We ran optB88-vdW on CaF2-type nickel disilicide (+3% uniaxial strain along [110], other dimensions held) and found that its electronic DOS in a window of about ±0.2 eV centered on the Fermi energy is 0.322 states/eV per atom, its mean Fermi velocity ⟨vF⟩ is 6.946 10⁵ m/s, its elastic strain energy is 6.612 meV atom⁻¹ and its tension-positive uniaxial stress is 5.199 GPa.
When La2O2(SeO4) [C2/c] is calculated with GW (G0W0 from r2SCAN), the calculated smallest direct gap is 6.13 eV, the quasiparticle weight at the valence band maximum is 0.77, the quasiparticle weight at the conduction band minimum is 0.82, the calculated E_gap with SO coupling is 5.94 eV and the calculated direct band gap with SOC is 6.10 eV.
We ran HSE06 + spin-orbit coupling on the InxGa1−xAs (x = 0.1875)/GaAs heterojunction, strained to GaAs (001) and found that its barrier height for electrons going from In0.1875Ga0.8125As to GaAs is 0.193 eV, its barrier height for holes going from In0.1875Ga0.8125As to GaAs is 0.077 eV, its calculated energy gap of In0.1875Ga0.8125As is 1.035 eV and its calculated energy gap of GaAs is 1.304 eV.
We ran HSE06 hybrid DFT on HfZrAs2S2 [Imm2] and found that its calculated electronic band gap is 0.00 eV.
When MgO (magnesium oxide) (+1.2% biaxial strain in the (110) plane) is calculated with DD-r2SCANH, the calculated electronic band gap is 8.20 eV. Measurements on unstrained MgO (Fm-3m) find a band gap of 7.8 eV.
We ran r2SCAN meta-GGA on Y2ON [C2/c] and found that its 4d-projected local density of states at the Fermi level per eV per yttrium atom is 0.38, its 2p-projected local density of states at the Fermi level per eV per oxygen atom is 0.046 and its 2p-projected local density of states at the Fermi level per eV per nitrogen atom is 0.051.
We ran r2SCAN+U+rVV10 on CsVBr3 [P63/mmc] and found that its maximum phonon frequency is 255 1/cm, its frequency of the uppermost LO branch as q → 0 is 254 1/cm, its mean vibrational frequency is 114 1/cm, its TD derived from the average phonon frequency is 218 K, its largest phonon band gap is 39 1/cm and its ZPVE is 21.2 meV atom⁻¹.
When Pd8AgGa2 [C2/m] is calculated with r2SCAN meta-GGA, the occupation n_4d per Pd atom is 9.3, the palladium 4d band centre (filled states only, Fermi level at zero) is -2.63 eV, the occupation n_4d per Ag atom is 9.8, the silver 4d band centre (filled states only, Fermi level at zero) is -4.19 eV, the occupation n_4s per Ga atom is 1.1 and the gallium 4s band centre (filled states only, Fermi level at zero) is -7.14 eV.
When Ti2CuSn [P4/nmm] is calculated with r2SCAN meta-GGA, the crystallographic density Dx is 6.99 g/cc, the ΔE vs. competing phases is 69 meV atom⁻¹, the cohesive energy per atom is 4.38 eV/atom and the DOS at EF is 0.51 per eV per atom.
When holes in TaNiB2 [Pnma] is calculated with r2SCAN + spin-orbit coupling (remark: The undoped crystal's own electrons and holes change the coefficient by 10 μV/K or more up to 10²¹ per cm³ at 300 K, up to 10²¹ at 600 K and up to 10²¹ at 900 K, and the second set's often at heavier doping and lower temperature too. Those values hang on the overlap, and on giving electrons and holes the same relaxation time. r2SCAN can close a real gap. HSE06 gives these bands no gap), the Seebeck coefficient S at T = 300 K and doping concentration 1e+18 cm⁻³ is 1 μV/K, the Seebeck coefficient S at T = 300 K and doping concentration 1e+19 cm⁻³ is 1 μV/K, the Seebeck coefficient S at T = 300 K and doping concentration 1e+20 cm⁻³ is 2 μV/K and the Seebeck coefficient S at T = 300 K and doping concentration 1e+21 cm⁻³ is 2 μV/K.
When Nb6Zn7 [R-3m] is calculated with r2SCAN meta-GGA, the ΔEf is -0.20 eV/atom.
When Cu2ZnPbO4 [C2/m] (on the lattice of Cu2ZnSnO4) is calculated with r2SCAN meta-GGA, the electronic DOS in a window of about ±0.2 eV centered on the Fermi energy is 0.248 states/eV per atom.